DFT results

formula & symmetry & functional & result & measured \\
\hline
scheelite-type scandium vanadate & No. 88 & DFT-r2SCAN & computed minimum direct energy gap 2.77 eV & ScVO4 (I41/amd): optical gap = 3.49 eV (77 K, lowest band of the luminescence excitation spectrum) \\
LuNaP$_{2}$Se$_{6}$ & No. 163 & DFT-HSE06 & computed minimum direct energy gap 3.09 eV; computed SOC-corrected band gap 3.04 eV & - \\
CaGeO3 & R-3 & DFT-HSE06 & computed minimum direct energy gap 6.15 eV; computed SOC-corrected band gap 5.78 eV & - \\
CdHgNa$_{2}$Br$_{6}$ & No. 146 & DFT-HSE06 & computed minimum direct energy gap 2.44 eV; computed SOC-corrected band gap 2.38 eV; computed direct band gap with SOC 2.39 eV & - \\
GaTlGeSiO$_{6}$ & No. 88 & DFT-HSE06 & computed minimum direct energy gap 5.50 eV & - \\
RuSi$_{4}$P$_{4}$ & No. 1 & DFT-HSE06 & computed minimum direct energy gap 2.43 eV; computed SOC-corrected band gap 2.21 eV & band gap = 1.9 eV (powder, diffuse reflectance) \\
LaBaF$_{5}$ & No. 15 & DFT-HSE06 & computed minimum direct energy gap 9.32 eV; computed SOC-corrected band gap 9.21 eV & - \\
Ni$_{2}$Zn$_{2}$O$_{5}$ & No. 12 & r2SCAN+U & computed minimum direct energy gap 1.07 eV & - \\